First-principles data

compound  symmetry  system  functional  mean atomic volume [A^3/atom]  lab value
HeSc32N32  P-43m  nonmagnetic calculation  r2SCAN  11  -
La2Rh7  P63/mmc  -  r2SCAN  18  volume = 17.63 Å³/atom (diffraction)
Sc4RbB6O2  R-3m  -  r2SCAN+rVV10  11  -
Cu3Ba2NaS5  C2/m  -  r2SCAN+D3  21  volume = 21.12 Å³/atom (150 K, diffraction)
GaAlCu2O4  P2/m  (1,1) superlattice  PBEsol  10  -
ZnNiZr2  P4/mmm  -  SevenNet-0 (machine-learned potential)  17  -
Ga2MgSe2STe  P1  -  r2SCAN  27  -
Co5SiB2  I4/mcm  -  r2SCAN  9  -
Cu4YIn  F-43m  -  HSE06  16  -
CO2  P42/mnm  at 1 GPa  HSE06+D3  14  CO2 (Pa-3) at ambient pressure: volume = 14.82 Å³/atom (150 K, diffraction)
Mn2Nb  P6_3/mmc  -  PET-OMat (a learned potential that was trained on PBE), at its own relaxed structure and not DFT's  13  -
Sc3OCl7  P3m1  -  r2SCAN+rVV10  23  -
Cs2Cu2USe4  C2/m  -  r2SCAN+rVV10  27  -
AgInSiTe4  I-4  -  r2SCAN  33  -
Kr  R-3m  -  r2SCAN+D3(BJ)  46  -
GaAlOs8  P4/n  (2,2) superlattice  PBEsol  14  -
Rh2MoW3  Fmm2  -  PBEsol  15  -
Mn3Hg2O8  C2/m  -  r2SCAN+U  12  -
TaNb2SiGe5  C2  -  r2SCAN  16  -
Nb3BaO8  C2/m  -  r2SCAN  17  -
InNa3Cl6  R3  P = 2 GPa  r2SCAN+SOC  23  -
enargite-type Cu3PS4  -  -  PET-OMAD-S (machine-learned potential)  17  volume = 17.52 Å³/atom (diffraction)
ZnNiAs  F-43m  -  r2SCAN  15  -
CuAu-ordered CuInS2  P-4m2  -  LDA  20  CuInS2 (I-42d): volume = 21.22 Å³/atom (diffraction)
Sb2Se2Te  R-3m  -  HSE06+D3  29  Sb2Se2Te (R3m): volume = 28.79 Å³/atom (diffraction)
Zn3Ag2Ba  Cmcm  -  r2SCAN  21  -
GaNi2Pa  Fm-3m  -  r2SCAN  16  -
ZnTe  R3m  -  Stillinger-Weber (force field)  28  ZnTe (F-43m): volume = 28.08 Å³/atom (diffraction)
Ru4SeS7  R-3  -  r2SCAN  15  -
AcHSe  P6_3/mmc  -  r2SCAN  22  -
PrRu3B2  P6/mmm  -  r2SCAN  14  volume = 13.32 Å³/atom (diffraction)
NbSi2  Cmcm  -  HSE06  15  NbSi2 (P6222): volume = 14.60 Å³/atom (diffraction)